Calculated properties

With PBE, we obtain for ZrTi2TaN4 in P4mm a volume of 11 Å³ per atom.
When La2O3 (Ia-3) at ambient pressure is measured, the volume is 18.62 Å³/atom (diffraction). Calculations on hexagonal lanthanum oxide (at 2.5 GPa) with PBEsol yield a volume of 16 Å³ per atom.